Calculated properties

Task: estimate the r2SCAN meta-GGA result for LaSc2 intermetallic [P-3m1].
Answer: calculated band gap 0.00 eV

Q: What does HSE06 hybrid DFT give for C4H4O2 [P-1]?
A: The calculated band gap is 5.15 eV.

Q: What does HSE06 hybrid DFT give for K4RuH6 [R-3c]?
A: The calculated band gap is 2.27 eV.

Task: estimate the HSE06 hybrid DFT result for barium zinc arsenide (Ba2ZnAs2) [Cmc21].
Answer: calculated band gap 0.70 eV

Task: estimate the GW (G₀W₀@r2SCAN) result for tin silicide (SnSi4) [C2/m].
Answer: calculated band gap 0.72 eV

Task: estimate the r2SCAN meta-GGA result for magnesium cadmium selenide (MgCd2Se3) [P63mc].
Answer: calculated band gap 1.60 eV

Q: What does rVV10 give for 1T-SnSe2 [P-3m1] (at 4 GPa)?
A: The calculated band gap is 0.00 eV.
In experiments on SnSe2 (P-3m1), the band gap is 1.0 eV (n-type).

Task: estimate the revTPSS result for trigonal Te [P3121].
Answer: calculated band gap 0.09 eV
When it is measured, the band gap is 0.33 eV (298 K).

Task: estimate the r2SCAN meta-GGA result for Ir3TiAl4 intermetallic [P2/m].
Answer: calculated band gap 0.00 eV

Q: What does HSE06 hybrid DFT give for GeO2 [Fddd]?
A: The calculated band gap is 5.36 eV.
When GeO2 (rutile, P42/mnm) is measured, the band gap is 4.6 eV (single crystal, spectroscopic ellipsometry).

Task: estimate the G0W0 with spin-orbit coupling result for Ga2TeSe2 [Cc].
Answer: calculated band gap 1.53 eV

Task: estimate the PBEsol+D3(BJ) result for CdZnLi2Rb2Se4 [C222] (on the lattice of Rb2Li2MgZnSe4).
Answer: calculated band gap 1.82 eV

Task: estimate the HSE06 hybrid DFT result for CdZnTe2 [P3m1].
Answer: calculated band gap 1.66 eV

Q: What does HSE06 hybrid DFT give for Ag2CuPSe4 [I-42m]?
A: The calculated band gap is 0.89 eV.

Task: estimate the HSE06 hybrid DFT result for HgHfSe2 [R3m].
Answer: calculated band gap 0.77 eV

Q: What does DFT-LDA give for In4Pb intermetallic [P-3m1]?
A: The calculated band gap is 0.00 eV.

Task: estimate the HSE06 hybrid DFT result for ThPt2 intermetallic [I4/mmm].
Answer: calculated band gap 0.00 eV
In experiments on it, the band gap is 0 eV (metallic, no gap).

Task: estimate the HSE06 hybrid DFT result for potassium gold iodide (K4Au3I) [R-3m].
Answer: calculated band gap 1.19 eV

Q: What does HSE06 hybrid DFT give for In2Te2S [Cc]?
A: The calculated band gap is 1.97 eV.

Task: estimate the HSE06 hybrid DFT result for lithium ruthenium oxide (LiRu2O4) [Pnma].
Answer: calculated band gap 0.00 eV

Task: estimate the r2SCAN+rVV10 result for CsRb2Np3S8 [R3m].
Answer: calculated band gap 0.65 eV

Q: What does r2SCAN meta-GGA give for Ca5CdPb3 [P63/mcm]?
A: The calculated band gap is 0.00 eV.

Q: What does HSE06 hybrid DFT give for copper gold tantalum telluride (Cu2AuTaTe4) [P-42m]?
A: The calculated band gap is 1.52 eV.

Task: estimate the GGA-PBEsol result for Al4GaPN4 [P1].
Answer: calculated band gap 2.07 eV

Task: estimate the evGW0@r2SCAN result for sodium lithium antimonide (Na2LiSb) [F-43m].
Answer: calculated band gap 1.71 eV

Task: estimate the r2SCAN meta-GGA result for beta-BeO (at 2.5 GPa).
Answer: calculated band gap 8.16 eV
In experiments on BeO (wurtzite, P63mc) at ambient pressure, the band gap is 10.6 eV.

Q: What does HISS give for a (111) slab of Pt (about 9 Å thick)?
A: The calculated band gap is 0.00 eV.

Task: estimate the DD-PBE0 result for Sr2AsI [R-3m].
Answer: calculated band gap 2.52 eV

Q: What does HSE06 hybrid DFT give for BaSiF [R-3m]?
A: The calculated band gap is 0.38 eV.

Q: What does GW (G₀W₀@PBEsol) give for NbFeSb [F-43m]?
A: The calculated band gap is 0.38 eV.
Experimentally, NbFeSb (F-43m) has a band gap of 0.41 eV (room-temperature FTIR reflectance).

Q: What does HISS give for Al7P3Bi2Sb2 [R3m]?
A: The calculated band gap is 0.70 eV.

Task: estimate the r2SCANh result for T′-CuNd2O4 (remark: 4f levels left out).
Answer: calculated band gap 1.66 eV